Q: What does r²SCAN give for ε-V₄Ag₂O₁₁?
A: The frequency of the highest polar LO mode is 1016 1/cm.

Q: What does r2SCAN+rVV10 give for the (0001) surface plane of TaHgSe₂ (#187)?
A: The surface energy per unit area is 0.23 J/m^2.

Task: estimate the r²SCAN result for ordered LiNbSe₁.₅S₀.₅ (#156) (+1.5% uniaxial strain along [11-20]).
Answer: minimum optical phonon frequency ω_min at the Γ point (imaginary modes negative) 47.23 1/cm

Task: estimate the r2SCAN+rVV10 result for OsCs₆P₄ (#186).
Answer: Fermi-level DOS projected onto Os 5d orbitals (per eV per Os atom) 0.76 and Fermi-level DOS projected onto P 3p orbitals (per eV per P atom) 0.29

Q: What does r²SCAN give for ordered Sr₀.₅Ca₀.₅Pd (#225)?
A: The ε″ (interband, 0.5 eV) is 25, the ε″ (interband, 0.75 eV) is 32, the ε″ (interband, 1 eV) is 43, the ε″ (interband, 1.25 eV) is 37, the ε″ (interband, 1.5 eV) is 25 and the ε″ (interband, 2 eV) is 9.8.

Q: What does GW (G0W0@HSE06) give for chalcopyrite CdGeAs₂?
A: The theoretical minimum direct energy gap is 0.62 eV, the spectral weight of the quasiparticle peak at the VBM is 0.76, the CBM quasiparticle weight Z is 0.77, the theoretical fundamental gap including spin–orbit effects is 0.58 eV and the theoretical lowest direct energy gap with spin–orbit effects is 0.58 eV.
Measurements on it find a band gap of 0.57 eV and a band gap of 0.53 eV.

Q: What does r²SCAN give for Ag₂YF₆ (#71)?
A: The onset of interband transitions is 0.47 eV, the solar absorptance α_s (opaque) is 89 %, the daylight transmittance of a 10 nm film is 98 %, the width of the photon-energy range with hyperbolic dispersion is 0.76 eV and the mean imaginary dielectric constant ε₂ due to interband transitions at wavelengths of 800 to 2500 nm is 0.53.

Task: estimate the r2SCAN+U result for double perovskite CrCa₂SbO₆.
Answer: site-projected magnetic moment of Cr 2.44 Bohr magnetons
Measurements on CrCa2SbO6 (P21/c) find an ordered moment of 2.6 μB (for Cr, low-temperature neutron powder diffraction).